Computed values

* Y2TiVO6 (space group P21/c): r²SCAN+U vibrational entropy S_vib at T = 50 K 9 J/(mol K), vibrational entropy S_vib at T = 100 K 39 J/(mol K), vibrational entropy S_vib at T = 200 K 117 J/(mol K), vibrational entropy S_vib at T = 298 K 187 J/(mol K), vibrational entropy S_vib at T = 600 K 339 J/(mol K), vibrational entropy S_vib at T = 1000 K 461 J/(mol K)
* RbZrS2F (space group P21/m): r²SCAN+rVV10 vibrational entropy S_vib at T = 50 K 21.5 J/(mol K), vibrational entropy S_vib at T = 100 K 58.5 J/(mol K), vibrational entropy S_vib at T = 200 K 120.0 J/(mol K), vibrational entropy S_vib at T = 298 K 163.0 J/(mol K), vibrational entropy S_vib at T = 600 K 246.0 J/(mol K), vibrational entropy S_vib at T = 1000 K 308.5 J/(mol K)
* monoclinic Rb₂Si₂S₅ (space group C2/c, #15): r²SCAN+rVV10 vibrational entropy S_vib at T = 50 K 46.8 J/(mol K), vibrational entropy S_vib at T = 100 K 113.4 J/(mol K), vibrational entropy S_vib at T = 200 K 214.2 J/(mol K), vibrational entropy S_vib at T = 298 K 287.1 J/(mol K), vibrational entropy S_vib at T = 600 K 431.1 J/(mol K), vibrational entropy S_vib at T = 1000 K 542.7 J/(mol K)
* CoMn2O6 (space group C2/m): r²SCAN+U+rVV10 vibrational entropy S_vib at T = 50 K 5.4 J/(mol K), vibrational entropy S_vib at T = 100 K 20.7 J/(mol K), vibrational entropy S_vib at T = 200 K 67.5 J/(mol K), vibrational entropy S_vib at T = 298 K 118.8 J/(mol K), vibrational entropy S_vib at T = 600 K 245.7 J/(mol K), vibrational entropy S_vib at T = 1000 K 352.8 J/(mol K)
* orthorhombic In₄S₃ (space group Pnnm, #58): r²SCAN+rVV10 vibrational entropy S_vib at T = 50 K 52.5 J/(mol K), vibrational entropy S_vib at T = 100 K 118.3 J/(mol K), vibrational entropy S_vib at T = 200 K 214.9 J/(mol K), vibrational entropy S_vib at T = 298 K 279.3 J/(mol K), vibrational entropy S_vib at T = 600 K 397.6 J/(mol K), vibrational entropy S_vib at T = 1000 K 485.8 J/(mol K)
* In2Te3 (space group I41md): r²SCAN+rVV10 vibrational entropy S_vib at T = 50 K 61.0 J/(mol K), vibrational entropy S_vib at T = 100 K 119.5 J/(mol K), vibrational entropy S_vib at T = 200 K 196.0 J/(mol K), vibrational entropy S_vib at T = 298 K 244.0 J/(mol K), vibrational entropy S_vib at T = 600 K 329.5 J/(mol K), vibrational entropy S_vib at T = 1000 K 393.0 J/(mol K) [experiment: In2Te3 (cubic, F-43m): standard entropy = 231 J/(mol K)]
* rhombohedral CdK₄As₂ (space group R3̄m, #166): r²SCAN+rVV10 vibrational entropy S_vib at T = 50 K 60.9 J/(mol K), vibrational entropy S_vib at T = 100 K 144.9 J/(mol K), vibrational entropy S_vib at T = 200 K 252.7 J/(mol K), vibrational entropy S_vib at T = 298 K 319.9 J/(mol K), vibrational entropy S_vib at T = 600 K 440.3 J/(mol K), vibrational entropy S_vib at T = 1000 K 529.2 J/(mol K)
* monoclinic Ta₂Sr₃O₈ (space group C2/c, #15): r²SCAN vibrational entropy S_vib at T = 50 K 22 J/(mol K), vibrational entropy S_vib at T = 100 K 79 J/(mol K), vibrational entropy S_vib at T = 200 K 191 J/(mol K), vibrational entropy S_vib at T = 298 K 285 J/(mol K), vibrational entropy S_vib at T = 600 K 482 J/(mol K), vibrational entropy S_vib at T = 1000 K 641 J/(mol K)
* monoclinic Nd₂S₃O₁₂ (space group C2/c, #15): r²SCAN vibrational entropy S_vib at T = 50 K 31 J/(mol K), vibrational entropy S_vib at T = 100 K 100 J/(mol K), vibrational entropy S_vib at T = 200 K 224 J/(mol K), vibrational entropy S_vib at T = 298 K 323 J/(mol K), vibrational entropy S_vib at T = 600 K 547 J/(mol K), vibrational entropy S_vib at T = 1000 K 743 J/(mol K) [experiment: standard entropy = 288.3 J/(mol K) (298.15 K)]
* CaCu5-type Pt₅Nd: r²SCAN vibrational entropy S_vib at T = 50 K 46.2 J/(mol K), vibrational entropy S_vib at T = 100 K 113.4 J/(mol K), vibrational entropy S_vib at T = 200 K 204.6 J/(mol K), vibrational entropy S_vib at T = 298 K 261.6 J/(mol K), vibrational entropy S_vib at T = 600 K 364.8 J/(mol K), vibrational entropy S_vib at T = 1000 K 441.0 J/(mol K)
* monoclinic Al₂Mg₂SrN₄ (space group Cm, #8): r²SCAN vibrational entropy S_vib at T = 50 K 5.4 J/(mol K), vibrational entropy S_vib at T = 100 K 26.1 J/(mol K), vibrational entropy S_vib at T = 200 K 82.8 J/(mol K), vibrational entropy S_vib at T = 298 K 137.7 J/(mol K), vibrational entropy S_vib at T = 600 K 267.3 J/(mol K), vibrational entropy S_vib at T = 1000 K 374.4 J/(mol K)
* monoclinic Ni₂SrF₈ (space group C2, #5): r²SCAN+U vibrational entropy S_vib at T = 50 K 20 J/(mol K), vibrational entropy S_vib at T = 100 K 69 J/(mol K), vibrational entropy S_vib at T = 200 K 170 J/(mol K), vibrational entropy S_vib at T = 298 K 254 J/(mol K), vibrational entropy S_vib at T = 600 K 426 J/(mol K), vibrational entropy S_vib at T = 1000 K 561 J/(mol K)
* monoclinic SnPtSe₄ (space group C2/m, #12): r²SCAN+rVV10 vibrational entropy S_vib at T = 50 K 23.4 J/(mol K), vibrational entropy S_vib at T = 100 K 73.2 J/(mol K), vibrational entropy S_vib at T = 200 K 156.0 J/(mol K), vibrational entropy S_vib at T = 298 K 211.2 J/(mol K), vibrational entropy S_vib at T = 600 K 312.6 J/(mol K), vibrational entropy S_vib at T = 1000 K 388.8 J/(mol K)
* cubic Nb₃Sb₂Te₅ (space group I4̄3m, #217): r²SCAN vibrational entropy S_vib at T = 50 K 32 J/(mol K), vibrational entropy S_vib at T = 100 K 117 J/(mol K), vibrational entropy S_vib at T = 200 K 256 J/(mol K), vibrational entropy S_vib at T = 298 K 348 J/(mol K), vibrational entropy S_vib at T = 600 K 518 J/(mol K), vibrational entropy S_vib at T = 1000 K 644 J/(mol K)
* trigonal RbCs₂As₂Cl₉ (space group P3̄m1, #164): r²SCAN+rVV10 vibrational entropy S_vib at T = 50 K 115 J/(mol K), vibrational entropy S_vib at T = 100 K 265 J/(mol K), vibrational entropy S_vib at T = 200 K 470 J/(mol K), vibrational entropy S_vib at T = 298 K 602 J/(mol K), vibrational entropy S_vib at T = 600 K 840 J/(mol K), vibrational entropy S_vib at T = 1000 K 1018 J/(mol K)
* hexagonal Mn₃CoO₈ (space group P6₃mc, #186): r²SCAN+U vibrational entropy S_vib at T = 50 K 4 J/(mol K), vibrational entropy S_vib at T = 100 K 23 J/(mol K), vibrational entropy S_vib at T = 200 K 85 J/(mol K), vibrational entropy S_vib at T = 298 K 155 J/(mol K), vibrational entropy S_vib at T = 600 K 324 J/(mol K), vibrational entropy S_vib at T = 1000 K 467 J/(mol K)
* YZn3N3 (space group P63/mmc): r²SCAN vibrational entropy S_vib at T = 50 K 11.2 J/(mol K), vibrational entropy S_vib at T = 100 K 44.1 J/(mol K), vibrational entropy S_vib at T = 200 K 109.2 J/(mol K), vibrational entropy S_vib at T = 298 K 161.7 J/(mol K), vibrational entropy S_vib at T = 600 K 270.9 J/(mol K), vibrational entropy S_vib at T = 1000 K 357.0 J/(mol K)
* triclinic C₁₀H₈MnN₆O₄S₂ (space group P1̄, #2): r²SCAN+rVV10 vibrational entropy S_vib at T = 50 K 53 J/(mol K), vibrational entropy S_vib at T = 100 K 140 J/(mol K), vibrational entropy S_vib at T = 200 K 288 J/(mol K), vibrational entropy S_vib at T = 298 K 412 J/(mol K), vibrational entropy S_vib at T = 600 K 725 J/(mol K), vibrational entropy S_vib at T = 1000 K 1029 J/(mol K)
* Pb2O3 (space group R-3): r²SCAN+rVV10 vibrational entropy S_vib at T = 50 K 21.5 J/(mol K), vibrational entropy S_vib at T = 100 K 52.5 J/(mol K), vibrational entropy S_vib at T = 200 K 105.0 J/(mol K), vibrational entropy S_vib at T = 298 K 144.5 J/(mol K), vibrational entropy S_vib at T = 600 K 224.5 J/(mol K), vibrational entropy S_vib at T = 1000 K 286.5 J/(mol K) [experiment: Pb2O3 (P21/c): standard entropy = 151.9 J/(mol K) (298 K)]
* AgGa(SeO4)2 (space group C2/m): r²SCAN vibrational entropy S_vib at T = 50 K 31 J/(mol K), vibrational entropy S_vib at T = 100 K 86 J/(mol K), vibrational entropy S_vib at T = 200 K 186 J/(mol K), vibrational entropy S_vib at T = 298 K 266 J/(mol K), vibrational entropy S_vib at T = 600 K 440 J/(mol K), vibrational entropy S_vib at T = 1000 K 584 J/(mol K)
* monoclinic BiZnSr₂As (space group P2₁/m, #11): r²SCAN+rVV10 vibrational entropy S_vib at T = 50 K 41.0 J/(mol K), vibrational entropy S_vib at T = 100 K 98.0 J/(mol K), vibrational entropy S_vib at T = 200 K 174.0 J/(mol K), vibrational entropy S_vib at T = 298 K 221.5 J/(mol K), vibrational entropy S_vib at T = 600 K 307.5 J/(mol K), vibrational entropy S_vib at T = 1000 K 371.0 J/(mol K)
* monoclinic Sn₃Cs₂Sb₂S₁₀ (space group P2₁/c, #14): r²SCAN+rVV10 vibrational entropy S_vib at T = 50 K 109 J/(mol K), vibrational entropy S_vib at T = 100 K 250 J/(mol K), vibrational entropy S_vib at T = 200 K 466 J/(mol K), vibrational entropy S_vib at T = 298 K 617 J/(mol K), vibrational entropy S_vib at T = 600 K 901 J/(mol K), vibrational entropy S_vib at T = 1000 K 1114 J/(mol K)
* monoclinic NiP2 (space group C2/c): r²SCAN vibrational entropy S_vib at T = 50 K 3.0 J/(mol K), vibrational entropy S_vib at T = 100 K 13.2 J/(mol K), vibrational entropy S_vib at T = 200 K 39.3 J/(mol K), vibrational entropy S_vib at T = 298 K 61.8 J/(mol K), vibrational entropy S_vib at T = 600 K 108.9 J/(mol K), vibrational entropy S_vib at T = 1000 K 146.1 J/(mol K) [experiment: standard entropy = 73.3 J/(mol K) (298 K)]
* tetragonal Na₂BO₄H₄Cl (space group P4/nmm, #129): r²SCAN vibrational entropy S_vib at T = 50 K 12 J/(mol K), vibrational entropy S_vib at T = 100 K 52 J/(mol K), vibrational entropy S_vib at T = 200 K 128 J/(mol K), vibrational entropy S_vib at T = 298 K 191 J/(mol K), vibrational entropy S_vib at T = 600 K 332 J/(mol K), vibrational entropy S_vib at T = 1000 K 457 J/(mol K)
* orthorhombic KMgN₂H₃ (space group Pnma, #62): r²SCAN vibrational entropy S_vib at T = 50 K 11.2 J/(mol K), vibrational entropy S_vib at T = 100 K 35.0 J/(mol K), vibrational entropy S_vib at T = 200 K 82.6 J/(mol K), vibrational entropy S_vib at T = 298 K 122.5 J/(mol K), vibrational entropy S_vib at T = 600 K 209.3 J/(mol K), vibrational entropy S_vib at T = 1000 K 281.4 J/(mol K)
* trigonal RuCu₂Ba₃O₉ (space group P3̄m1, #164): r²SCAN vibrational entropy S_vib at T = 50 K 28 J/(mol K), vibrational entropy S_vib at T = 100 K 104 J/(mol K), vibrational entropy S_vib at T = 200 K 255 J/(mol K), vibrational entropy S_vib at T = 298 K 375 J/(mol K), vibrational entropy S_vib at T = 600 K 616 J/(mol K), vibrational entropy S_vib at T = 1000 K 802 J/(mol K)
* monoclinic ScCuS₂ (space group C2/m, #12): r²SCAN vibrational entropy S_vib at T = 50 K 9.2 J/(mol K), vibrational entropy S_vib at T = 100 K 33.6 J/(mol K), vibrational entropy S_vib at T = 200 K 80.4 J/(mol K), vibrational entropy S_vib at T = 298 K 114.8 J/(mol K), vibrational entropy S_vib at T = 600 K 181.2 J/(mol K), vibrational entropy S_vib at T = 1000 K 231.2 J/(mol K)
* CoRu7 (space group P-6m2): r²SCAN vibrational entropy S_vib at T = 50 K 8.8 J/(mol K), vibrational entropy S_vib at T = 100 K 55.2 J/(mol K), vibrational entropy S_vib at T = 200 K 154.4 J/(mol K), vibrational entropy S_vib at T = 298 K 225.6 J/(mol K), vibrational entropy S_vib at T = 600 K 359.2 J/(mol K), vibrational entropy S_vib at T = 1000 K 460.0 J/(mol K)
* tetragonal CdMgSi₂As₄ (space group I4̄, #82): r²SCAN vibrational entropy S_vib at T = 50 K 29.6 J/(mol K), vibrational entropy S_vib at T = 100 K 84.0 J/(mol K), vibrational entropy S_vib at T = 200 K 176.8 J/(mol K), vibrational entropy S_vib at T = 298 K 244.8 J/(mol K), vibrational entropy S_vib at T = 600 K 376.8 J/(mol K), vibrational entropy S_vib at T = 1000 K 476.8 J/(mol K)
* rhombohedral Hf₆ON (space group R3̄, #148): r²SCAN vibrational entropy S_vib at T = 50 K 25.6 J/(mol K), vibrational entropy S_vib at T = 100 K 87.2 J/(mol K), vibrational entropy S_vib at T = 200 K 184.0 J/(mol K), vibrational entropy S_vib at T = 298 K 252.0 J/(mol K), vibrational entropy S_vib at T = 600 K 382.4 J/(mol K), vibrational entropy S_vib at T = 1000 K 482.4 J/(mol K)
* tetragonal Bi₂O₂Se (space group I4/mmm, #139): r²SCAN vibrational entropy S_vib at T = 50 K 32.5 J/(mol K), vibrational entropy S_vib at T = 100 K 74.0 J/(mol K), vibrational entropy S_vib at T = 200 K 134.5 J/(mol K), vibrational entropy S_vib at T = 298 K 177.5 J/(mol K), vibrational entropy S_vib at T = 600 K 259.5 J/(mol K), vibrational entropy S_vib at T = 1000 K 322.5 J/(mol K) [experiment: standard entropy = 180 J/(mol K) (at 298 K, from decomposition pressures)]
* GdRu2B2 (space group Fddd): r²SCAN vibrational entropy S_vib at T = 50 K 13.5 J/(mol K), vibrational entropy S_vib at T = 100 K 41.5 J/(mol K), vibrational entropy S_vib at T = 200 K 89.5 J/(mol K), vibrational entropy S_vib at T = 298 K 126.5 J/(mol K), vibrational entropy S_vib at T = 600 K 203.5 J/(mol K), vibrational entropy S_vib at T = 1000 K 264.5 J/(mol K)